First-principles data

2H β-GaSe; r²SCAN+rVV10; volume 25 Å³/atom; vs measured: volume = 24.24 Å³/atom (diffraction)
CsTl2F3 (cesium thallium fluoride) (Cmcm, no. 63); HSEsol; theoretical band gap 4.3 eV